Computed values

With GGA-PBE, we obtain for Zr2CN (P4/mmm) a V/N of 12.5 Å³ per atom.
Calculations on URh2Cd2 (I4/mmm) with r²SCAN yield a mass per unit volume of 11.89 g/cm³, a cohesion energy of 4.05 eV per atom and a total DOS at the Fermi energy of 0.557 per eV per atom.
With Stillinger-Weber (force field), we obtain for HgZnSeTe (R3m) an elastic stiffness c44 of 20.05 GPa, a Poisson's ratio (Hill) of 0.345, a longitudinal sound velocity vl (polycrystalline) of 3.381 km/s, a transverse elastic wave velocity in the polycrystal of 1.643 km/s and a Debye characteristic temperature from elastic data of 181.7 K.
Calculations on Ba2CdZn (Fm-3m) with GGA-PBEsol yield an electron-phonon resistivity at 300 K of 25.2 μΩ-cm.
Calculations on K2SnGe2O7 (C2/c) with r²SCAN yield a V/N of 13.8 Å³ per atom.
Calculations on Na3HfF7 (Fmm2) with HSE yield a ΔEf of -3.40 eV per atom.
In experiments on Ti2Ga (P63/mmc), the formation enthalpy is -117 kJ/mol (by high-temperature direct synthesis calorimetry). Calculations on Ti2Ga (P63/mmc) with GGA-PBE yield a ΔEf of -0.40 eV per atom.
Calculations on Tl2PbO2 (Pna21) with HSE yield a computed VBM–CBM gap of 1.51 eV.
With r2SCAN with spin-orbit coupling, by independent particles and with the shift to HSE06's gap, we obtain for CsRbO (C2/m) (gap: HSE06, wavelength: 589, thickness: 500) a spread of the absorption onset energy E_onset between polarisations (with SOC) of 0.36 eV, an α at 589 nm with spin–orbit interaction of 0.00 per μm, a maximum theoretical photovoltaic efficiency of a 500 nm thick absorber layer including spin-orbit coupling of 8.3 % and a high-frequency dielectric constant in the independent-particle approximation with spin-orbit coupling of 3.69.
Calculations on the point defect V_Ge× (site 1 of 6) in SiGe (Cm) (36-atom supercell, Ge-rich conditions) with GGA-PBEsol yield a defect formation energy of 2.87 eV.
With GGA-PBEsol, we obtain for Pb4Te3S (Pm-3m) a V/N of 31.6 Å³ per atom.
Calculations on CaSiS3 (P212121) with r2SCAN+rVV10 yield a mass per unit volume of 2.51 g/cm³, a ΔE vs. competing phases of 58 meV atom⁻¹ and a cohesion energy of 4.66 eV per atom.
Calculations on WVC (I-4m2) with DFT-LDA yield a mean density of states in a window of roughly ±0.2 eV centred on EF of 0.651 states/eV per atom.
Calculations on rock-salt TaC (Fm-3m) with GGA-PBEsol yield a Γ-point frequency of the computational cell's topmost phonon branch of 626.1 1/cm.
Calculations on Si: silicon with 1 Pt and 3 H added, in charge state +1, structure 8f5df9 with PBEsol yield an energy difference ΔE with respect to the starting configuration of -0.35 eV.
Calculations on LaMnBiO (P4/nmm) with r2SCAN+rVV10 yield a largest atomic magnetic moment of 4.15 Bohr magnetons, a net magnetization of 0.00 T and an energy change from FM to the most stable non-FM ordering of -321 meV per magnetic atom.
Calculations on NaCuO2 (C2/m) with r²SCAN yield a mass per unit volume of 4.32 g/cm³ and a cohesion energy of 3.82 eV per atom.
When RbSnI3 (Pnma) is measured, the volume is 41.84 Å³/atom (diffraction). Calculations on cubic perovskite RbSnI3 with r2SCAN+rVV10 yield a V/N of 46.3 Å³ per atom.
With r²SCAN, we obtain for La2LuCoO6 (P21/c) a total magnetic moment per atom of 0.00 Bohr magnetons per atom.
Experimentally, unstrained BN (wurtzite (B4), P63mc) has a = 2.55, c = 4.215 Å (X-ray powder diffraction). Experimentally, unstrained BN (wurtzite, P63mc) has a density of 3.48 g/cm³ (300 K). Calculations on w-BN (under biaxial strain of -1.6% in the (11-20) plane) with GGA-PBEsol yield a lattice parameter a of 2.514 Å, a c-axis lattice parameter of 4.138 Å, a mass per unit volume of 3.603 g/cm³, an average nearest-neighbor distance of 1.539 Å, a shortest B nearest-neighbour distance of 1.539 Å and a longest B–X distance (X = first-shell neighbor) of 1.553 Å.
Calculations on RbCuTe (P63/mmc) with r2SCAN+rVV10 yield a computed VBM–CBM gap of 0.97 eV.
Measurements on unstrained Cu2O (Pn-3m) find a hole mass of 0.58 m_e (cyclotron resonance). With GGA-PBEsol, we obtain for Cu2O (Pn-3m) (+1% (001) biaxial strain, out-of-plane dimension fixed) a harmonic mean of the directional hole effective masses of 0.376 m_0, an energy difference ΔE with respect to the unstrained lattice of 1.802 meV atom⁻¹ and an average in-plane normal stress (+ tensile, − compressive) of 2.541 GPa.
With r²SCAN, we obtain for CsB(OH)4·2H2O (Cc) a V/N of 9.7 Å³ per atom.
Calculations on LaZn (Pm-3m) with GGA-PBEsol (remark: without LO-TO splitting) yield a top zone-centre optical mode of 122 1/cm.